Computed values

With r²SCAN, we obtain for Y2AgC (space group R-3m) (remark: metallic, and in good metals electrons carry most of the heat) a bulk over shear modulus of 1.99, a longitudinal sound speed of 4.61 km/s, a transverse sound speed of 2.53 km/s, a mean sound speed of 2.82 km/s, a Debye temperature of 304 K and a minimum lattice thermal conductivity of 0.70 W/(m K).
With r²SCAN, we obtain for the (11-1) surface of ZnSO4·H2O (space group C2/c) (ending in O over SOH, from the bulk band edges) a surface electron affinity of 3.62 eV.
With r2SCAN + spin-orbit coupling, we obtain for SrCaZnAsP (space group Cmc21) (remark: The undoped crystal's own electrons and holes change the coefficient by 10 μV/K or more up to 10¹⁸ per cm³ at 900 K, and the second set's often at heavier doping and lower temperature too. Those values hang on the gap, and on giving electrons and holes the same relaxation time. r2SCAN usually makes a gap too narrow. HSE06 gives these bands a gap of 1.39 eV) a undoped Seebeck coefficient (a, 600 K) of -475 μV/K, a undoped Seebeck coefficient (a, 900 K) of -356 μV/K, a undoped Seebeck coefficient (b, 600 K) of 273 μV/K, a undoped Seebeck coefficient (b, 900 K) of 239 μV/K, a undoped Seebeck coefficient (c, 600 K) of 162 μV/K and a undoped Seebeck coefficient (c, 900 K) of 98 μV/K.
Calculations on a trigonal SnS2(0001)/cubic KBr(100) junction with r2SCAN+rVV10 with HSE06 band edges yield a valence offset (film less substrate) of -0.657 eV and a conduction offset (film less substrate) of -3.89 eV.
Calculations on NaGeWO5 (space group C2/c) with r2SCAN+U yield a Neel temperature of 45 K, a mean field temperature of 90 K, a Curie Weiss temperature of 61 K, a magnon bandwidth of 85 meV, a fastest magnon speed of 10 km/s and a slowest magnon speed of 3.5 km/s.
With HSE, we obtain for CsRb2Ga3F12 (space group R-3m) a calculated least direct gap of 7.63 eV and a calculated band gap with spin-orbit coupling of 7.56 eV.
With PBEsol+DMFT, we obtain for La4NbSe2S (space group Fmmm) a largest lasting moment of a d shell in the paramagnet of 1.245 μB and a largest instantaneous moment of a d shell of 2.141 μB.
Calculations on CO2 (space group P42/mnm) with rVV10 yield a lowest optical phonon at the zone centre (negative if imaginary) of 101.3 cm⁻¹.
Calculations on D019 Fe3Ga with r²SCAN yield a volume of 12.2 Å³ per atom. As measured, Fe3Ga (Pm-3m) has a volume of 12.67 Å³/atom (diffraction).
With r2SCAN+rVV10, we obtain for ordered Hg0.2Zn0.8Se (space group R3m) a shear modulus of 25 GPa and a Young's modulus of 65 GPa.
With r2SCAN+rVV10, we obtain for C5H9DyN2O8 (space group C2221) a density of 2.53 g/cm³.
With PET-OMat-S (machine-learned potential), we obtain for Ta4Pd5Pt (space group Cmmm) a formation energy of -0.41 eV per atom.
With r2SCAN+rVV10 shifted to the HSE06 gap, we obtain for C14H20N6O8S2Zn (space group P-1) a refractive index at 589 nm (at 16° from a) of 1.58, a refractive index at 589 nm (at 29° from b) of 1.91 and a refractive index at 589 nm (at 31° from c) of 2.38.
Calculations on amorphous germanium-phosphorus-tellurium (15 at.% Ge, 6 at.% P and 79 at.% Te) with r2SCAN with HSE06's shift (remark: a learned potential made the glass; this method failed a lab check: Tauc gap, between like materials) yield a calculated Tauc gap of 0.586 eV.
Calculations on ordered Mg0.125Zn0.875O (space group P3m1) with r²SCAN yield a highest phonon frequency of 606 cm-1, a highest longitudinal phonon frequency at gamma of 604 cm-1, a mean phonon frequency of 329 cm-1, a Debye temperature of the mean phonon frequency of 631 K, a widest phonon gap of 56 cm-1 and a zero point energy of 61.2 meV/atom.
With optB88-vdW, we obtain for MoWPt4Si6 (space group Pm) (biaxial ε∥ = -3%, (001) plane) a density of states within about 0.4 eV of the Fermi level of 0.226 states/eV per atom.